DFT results

With r2SCAN, we obtain for CaMg4Ag in Pmma an unscreened plasma frequency of 4.92 eV, a root mean square (RMS) electron velocity on the Fermi surface of 7.23 ×10⁵ m/s, an interconnect figure of merit ρλ of 15.8 ×10⁻¹⁶ Ω m², a minimum plasma frequency of 3.72 eV, a largest principal value of ωp of 5.60 eV and a best-axis ρλ of 12.6 ×10⁻¹⁶ Ω m². Calculations on Sb2O5 in Fdd2 (biaxially strained by +2% in the (001) plane) with PET-OMAD-S (machine-learned potential) yield a strain energy per atom of 2.837 meV atom⁻¹ and an avg. in-plane stress (+ = tension) of 1.389 GPa. Calculations on Rb2NaYBr6 in P2_1/c with r2SCAN+rVV10 yield a computed smallest direct band-gap energy Eg,dir of 4.96 eV. Calculations on BaAu5In2 in Pnma with r2SCAN yield an Au–In nearest-neighbor distance of 2.70 Å and a Ba–Au nearest-neighbor distance of 3.42 Å. Calculations on S vacancy in Sr2ZnS3 in Pnma (site 4c at 0.37 0.25 0.57) with DD-RSH-CAM (remark: further charges may be stable) yield a (+2/+1) thermodynamic transition level above the valence band edge of 2.22 eV, a (+2/+1) thermodynamic transition level below the conduction band edge of 1.85 eV, a (+1/0) thermodynamic transition level above the valence band edge of 2.39 eV and a (+1/0) thermodynamic transition level below the conduction band edge of 1.68 eV. With r2SCAN, we obtain for Ag6Zn6Sn in Immm a hyperbolic window width of 0.00 eV and a mean interband ε″ (800–2500 nm) of 67. Calculations on an Al-site vacancy (V_Al) in InAlSb2 in I-42d (optimal growth conditions for forming the defect) with r2SCAN+rVV10 with HSE06 band edges (remark: further charges may be stable) yield a formation energy at the VBM for charge state +1 of 2.14 eV, a formation energy at the VBM for charge state 0 of 2.70 eV, a formation energy at the VBM for charge state -1 of 2.81 eV, a formation energy at the VBM for charge state -2 of 3.23 eV and a formation energy at the VBM for charge state -3 of 3.95 eV. With r2SCAN, we obtain for BaP10 in Cmc2_1 a NLO coefficient d_powder of 14.9 pm/V, a largest second-harmonic generation d coefficient for all-parallel polarisations of 29.6 pm/V and a Miller δ of 0.032 pm/V. Calculations on Zr2SSeTe2 in P3m1 (on the lattice of Mo2SSeTe2) with HSE06+D3(BJ) yield a density of states within about 0.2 eV of the Fermi energy of 0.591 states/eV per atom. With r2SCAN+rVV10, we obtain for the tetragonal BaTiO3(110)/β-SiB3(110) interface an ideal work of separation of 1.95 J m⁻², a minimum interfacial distance of 1.42 Å and an interfacial dipole of -1.56 eV. With r2SCAN, we obtain for KCr5S8 in C2/m (remark: without LO-TO splitting) a maximum zone-center phonon frequency (no LO-TO splitting) of 381 1/cm. Calculations on C12H8Br2MnN4 in Pnnm with r2SCAN+rVV10 yield a VB1–VB2 splitting in the spin channel of the VBM of 0.00 eV. With r2SCAN with HSE06 band edges, we obtain for a Sr-site vacancy (V_Sr) in Ruddlesden-Popper Sr2SnO4 in I4/mmm an E_ZPL (electron capture, initial charge -1) of 3.04 eV, a Franck–Condon relaxation energy on electron trapping by the -1 charge state of 1.42 eV, a ⟨ħω⟩ (e⁻ capture, initial q = -1) of 42 meV, a classical electron capture barrier for charge state -1 of 0.46 eV, an Eem (radiative e⁻ capture, initial charge -1) of 1.62 eV and a spectral width of the emission at T = 300 K (e⁻ capture, initial q = -1) of 0.70 eV. Calculations on Cu3PSe2S2 in Pmn2_1 with r2SCAN yield a rigidity modulus of 34.2 GPa, an elastic modulus of 89.7 GPa, a Poisson's ratio (μ) of 0.31, a mass per unit volume of 4.92 g/cm3, a modulus of hydrostatic compression of 78.5 GPa and a universal anisotropy index A^U of 0.26. Calculations on TlHoS2 in R-3m with r2SCAN+rVV10 yield a m* of holes parallel to the (001) plane of 0.62 m_0 and an effective hole mass along the crystallographic c axis of 0.19 m_0. Calculations on Zr2Rh3Cu4 in C2/m with r2SCAN yield a DOS at the Fermi level of 0.56 per eV per atom. With GFN1-xTB (tight binding), we obtain for VNb9 in P4/mmm (remark: without LO-TO splitting) a maximum zone-center phonon frequency (no LO-TO splitting) of 203 1/cm. In the lab, Al0.75Ga0.25N (alloy, wurtzite, P63mc) shows a band gap of 5.25 eV (film, 300 K, deep-UV photoluminescence). Calculations on GaAl3N4 in R-3m (biaxially strained by -3% in the (0001) plane) with r2SCAN yield a computed direct band gap of 4.931 eV. With r2SCAN, we obtain for La3Fe2Cu2Si4 in Immm an elastic tensor component C44 of 54.7 GPa, an elastic tensor component C55 of 50.1 GPa and an elastic tensor component C66 of 62.1 GPa. Calculations on VNi2Rh6 in C2/m with r2SCAN yield an elastic tensor component C44 of 167 GPa, an elastic tensor component C55 of 110 GPa, an elastic tensor component C66 of 166 GPa, an elastic tensor component C15 of 35.6 GPa, an elastic tensor component C25 of -1.7 GPa and an elastic tensor component C35 of -38.5 GPa. With r2SCAN, we obtain for DyZn5 in P6/mmm a rigidity modulus of 56.8 GPa, an elastic modulus of 142 GPa, a Poisson's ratio (μ) of 0.25, a mass per unit volume of 8.23 g/cm3, a modulus of hydrostatic compression of 92.8 GPa and a universal anisotropy index A^U of 0.18. Calculations on MgTiZn6 in P4/mmm with r2SCAN yield an elastic tensor component C11 of 137 GPa, an elastic tensor component C12 of 44.7 GPa, an elastic tensor component C13 of 83.9 GPa, an elastic tensor component C33 of 94.8 GPa, an elastic tensor component C44 of 50.5 GPa and an elastic tensor component C66 of 47.5 GPa. With r2SCAN, we obtain for ZrNbB2S in P3m1 a rigidity modulus of 142 GPa and an elastic modulus of 345 GPa. Calculations on CaCu4In in F-43m (-1.5% uniaxial strain parallel to [001]) with HSE06 yield a volume of 16.0 Å³ per atom.